Simulation summary

Q: What does r2SCAN+SOC give for tetragonal ZrAu₃ intermetallic (space group I4/mmm)?
A: The electronic DOS in a window of about ±0.2 eV centered on the Fermi energy is 0.529 states/eV per atom and the average Fermi velocity is 5.426 10⁵ m/s.

Task: estimate the PET-OMat-S+D3(BJ) (machine-learned potential) result for tetragonal Be₂SnGeP₄ (space group I-4) (-0.5% biaxial strain parallel to (001)).
Answer: wavenumber of the lowest-lying optical phonon at the Brillouin zone centre (negative if imaginary) 112.5 cm⁻¹

Q: What does r2SCAN+rVV10 with HSE06 band edges give for a V_Cd center in stannite-type Cu₂CdSiTe₄ (in the growth limit that most favours this defect) (remark: further charges may be stable)?
A: The formation energy at the VBM for charge state 0 is 1.47 eV, the formation energy at the VBM for charge state -1 is 1.51 eV and the formation energy at the VBM for charge state -2 is 1.67 eV.

Q: What does r2SCAN give for monoclinic potassium lutetium beryllium fluoride KLuBeF₆ (space group P2₁/m)?
A: The VB1–VB2 splitting is 0.00 eV.

Q: What does r2SCAN give for Co₆₇Ti₁₀B₅P₁₈ metallic glass (at.%) (remark: a learned potential made the glass)?
A: The isochoric specific heat capacity from harmonic phonons at 100 K is 0.233 J/(g K), the isochoric specific heat capacity from harmonic phonons at 150 K is 0.329 J/(g K), the isochoric specific heat capacity from harmonic phonons at 200 K is 0.385 J/(g K), the isochoric specific heat capacity from harmonic phonons at 250 K is 0.417 J/(g K), the isochoric specific heat capacity from harmonic phonons at room temperature is 0.438 J/(g K) and the isochoric specific heat capacity from harmonic phonons at 400 K is 0.461 J/(g K).

Task: estimate the r2SCAN with HSE06 band edges result for a F_O center in orthorhombic aluminum molybdate (8d (0.24, 0.18, 0.49), at the defect's most favourable chemical potentials) (remark: further charges may be stable).
Answer: formation energy with the Fermi level at midgap 0.79 eV

Q: What does r2SCAN give for Ni3Au4 (space group I4/mmm)?
A: The formation energy from the elements is 0.09 eV per atom.

Q: What does r2SCAN+U shifted to the HSE06 gap give for LaCoSeO6 (space group P312)?
A: The photon energy hν at the 1 per micron onset of direct absorption is 4.52 eV, the calculated absorption threshold measured from the band-gap energy is 0.20 eV, the photon energy hν at the 10 per micron onset of direct absorption is 4.77 eV, the optical absorption coefficient for vertical transitions at a wavelength of 589 nm is 0.00 per μm and the ideal PCE at 0.5 μm absorber thickness (direct transitions only) is 0.0 %.

Task: estimate the PBEsol result for rhombohedral lead tin selenide Pb₄SnSe₅ (space group R-3m).
Answer: wavenumber of the lowest-lying optical phonon at the Brillouin zone centre (negative if imaginary) 33.75 cm⁻¹

Q: What does PBE give for TiOBr (space group Pmmn) (remark: it relaxed far from the starting structure)?
A: The volume per atom is 20.9 Å³ per atom.
As measured, TiOBr (Pmmn) has a volume of 18.77 Å³/atom (diffraction).

Q: What does r2SCAN+rVV10 give for trigonal lead bromide iodide (space group P3m1)?
A: The energy above the hull (EAH) is 23 meV per atom, the cohesive energy is 2.88 eV per atom, the theoretical density is 5.94 g/cm^3 and the formation energy with SOC is -0.781 eV per atom.

Q: What does r2SCAN+U+rVV10 give for orthorhombic titanium(III) oxychloride (space group Pmmn)?
A: The second-order elastic constant C33 is 32.2 GPa, the second-order elastic constant C44 is 12.6 GPa and the second-order elastic constant C66 is 52.0 GPa.

Task: estimate the r2SCAN result for orthorhombic CuAgIn intermetallic (space group Ima2).
Answer: abs. cross section per particle volume (small sphere in water, 400–700 nm) 11 μm²/μm³ and abs. cross section per particle volume (small sphere in water, 700–1350 nm) 2.6 μm²/μm³

Task: estimate the HSE06 with spin–orbit coupling result for Bi2OS2 (space group P4/nmm).
Answer: relaxation-time-normalized electrical conductivity of the undoped crystal parallel to the a axis at room temperature 6.4e-05 ×10¹⁸ per Ω m s, relaxation-time-normalized electrical conductivity of the undoped crystal parallel to the a axis at 600 K 0.060 ×10¹⁸ per Ω m s and relaxation-time-normalized electrical conductivity of the undoped crystal parallel to the a axis at 900 K 0.67 ×10¹⁸ per Ω m s

Q: What does r2SCAN+rVV10 give for monoclinic La₄PNSe₂ (space group P2/m)?
A: The DOS(E_F) is 0.37 per eV per atom.

Q: What does r2SCAN give for Sc2NiIr3 (space group R-3m)?
A: The absorptive part of the interband relative permittivity at 3 eV is 15 and the absorptive part of the interband relative permittivity at 5 eV is 8.9.